First-principles data

Calculations on BeAlB (space group F-43m) with SevenNet-l3i5 (machine-learned potential) yield a heat of formation of -0.08 eV atom⁻¹.
Calculations on Li2BaCdSb2 (space group C2/m) with hybrid DFT (HSE06) yield a heat of formation of -0.77 eV atom⁻¹.
With r2SCAN+SOC, we obtain for La2Zn5In3 (space group P-4m2) a heat of formation of -0.42 eV atom⁻¹.
With DFT (PBEsol), we obtain for ScCuNiGe2 (space group I-4m2) a heat of formation of -0.53 eV atom⁻¹.
With DFT (r2SCAN), we obtain for Pd8Cu2Al (space group C2/m) a heat of formation of -0.28 eV atom⁻¹.
Calculations on HgNpO2(TeO3)2 (space group C2/m) with r2SCAN+rVV10 yield a heat of formation of -1.66 eV atom⁻¹.
With DFT (r2SCAN), we obtain for Cs2Rb4Be2O5 (space group C2/m) a heat of formation of -1.76 eV atom⁻¹.
With r2SCAN+rVV10, we obtain for YTiF6 (space group Fm-3m) a heat of formation of -3.99 eV atom⁻¹.
Calculations on SrY3Ir8 (space group R3m) with DFT (r2SCAN) yield a heat of formation of -0.73 eV atom⁻¹.
Calculations on Cr4AlGa (space group P4/nmm) (superlattice with a 2 + 2 repeat) with PET-OMat-S (machine-learned potential) yield a heat of formation of -0.08 eV atom⁻¹.
Calculations on Nd3Ga3Ge2O10S3 (space group P-62c) with PBE0 yield a heat of formation of -2.26 eV atom⁻¹.
With DFT (r2SCAN), we obtain for Al9Ga3N2 (space group P-3m1) a heat of formation of -0.06 eV atom⁻¹.
With DFT (r2SCAN), we obtain for RbNaIn2O4 (space group R-3m) a heat of formation of -1.80 eV atom⁻¹.
With r2SCAN+U, we obtain for NiCrV4O12 (space group P1) a heat of formation of -2.21 eV atom⁻¹.
Calculations on HfTe2 (space group P63mc) with SOGGA yield a heat of formation of -0.79 eV atom⁻¹.
Calculations on FeAl (space group P4/mmm) with DFT (r2SCAN) yield a heat of formation of -0.20 eV atom⁻¹. Experiment gives FeAl (Pm-3m) a formation enthalpy of -50 kJ/mol (thermochemical measurement).